Simulation summary

r2SCAN+rVV10 gives RbTe2Se [R3m, #160] a calculated band gap of 0.0 eV.

HSE06 predicts that CrSnF4 [C2/c, #15] has a calculated least direct gap of 2.86 eV and a calculated band gap with spin-orbit coupling of 2.84 eV.

r²SCAN gives Na2CaP4O12 [P4/nbm, #125] a volume of 12 Å³/atom. Measurements on Na2CaP4O12 (P4/nbm) find a volume of 11.83 Å³/atom (diffraction).

r²SCAN predicts that Sc6IrTe2 [P-62m, #189] has a magnetisation of 0.048 T and a spin polarisation at Fermi level of 6 %.

HSE06 predicts that Rb2TiP2 [Ibam, #72] has a calculated least direct gap of 1.06 eV and a calculated band gap with spin-orbit coupling of 1.06 eV.

r²SCAN gives PaPuO4 [I41/amd] a site moments (Pa) of 0.17 μB and a site moments (Pu) of 4.30 μB.

r2SCAN-L predicts that Rh substituting for Au in Au [Im-3m] (1 in 32) has a density of states within about 0.4 eV of the Fermi level of 0.364 states/eV per atom.

HSE06 gives C18H22CuN4O8S2 [P-1, #2] a sizes of the largest moments within atomic spheres (Cu) of 0.68 μB.